{"formula": "WSn4C5", "sg": "P3m1", "xc": "r2SCAN", "average volume per atom [A^3/atom]": 15.4}
{"formula": "NbZrO4", "sg": "#2", "xc": "r2SCAN", "rigidity modulus [GPa]": 96, "tensile modulus [GPa]": 252}
{"formula": "Ga3Mn", "sg": "#136", "xc": "r2SCAN", "rigidity modulus [GPa]": 57.8, "tensile modulus [GPa]": 140, "Poisson ratio": 0.21, "mass per unit volume [g/cm3]": 6.61, "B [GPa]": 80.9, "universal anisotropy index (5G_V/GR + KV/KR − 6)": 0.62}
{"formula": "CdZn2In2O6", "sg": "R3m", "xc": "PBEsol", "directionally averaged hole effective mass (harmonic mean) [mₑ]": 1.034, "polycrystalline shear modulus in the Voigt-Reuss-Hill approximation [GPa]": 36.42, "Hill-averaged Young's modulus [GPa]": 100.4, "elastic constant C11 [GPa]": 200.5, "elastic constant C12 [GPa]": 133.9}
{"formula": "aragonite (calcium carbonate)", "xc": "r2SCAN", "bulk modulus B0 [GPa]": 77, "experimental value": "bulk modulus 65.4 GPa (aragonite, powder, 298 K, high-pressure synchrotron X-ray diffraction)"}
{"formula": "CaZnCo2F8", "sg": "Cmmm", "xc": "r²SCAN+U", "rigidity modulus [GPa]": 30.5, "tensile modulus [GPa]": 83.2, "Poisson ratio": 0.36, "mass per unit volume [g/cm3]": 4.12, "B [GPa]": 101, "universal anisotropy index (5G_V/GR + KV/KR − 6)": 4.2}
{"formula": "KCmW2O8", "sg": "#15", "xc": "r2SCAN", "electron effective mass along a direction 4° from [10−1] [mₑ]": 2.6, "electron effective mass along a direction 21° from [101] [mₑ]": 3.7, "me* along b [mₑ]": 19}
{"formula": "GaCuSr2O3S", "sg": "#129", "case": "O-site F, Wyck. 2c, x/a = 0.25, y/b = 0.25, z/c = 0.57", "xc": "r²SCAN with HSE06 band edges", "(+/0) level relative to the valence band maximum [eV]": 2.04, "donor ionization energy (+/0) [eV]": 0.02}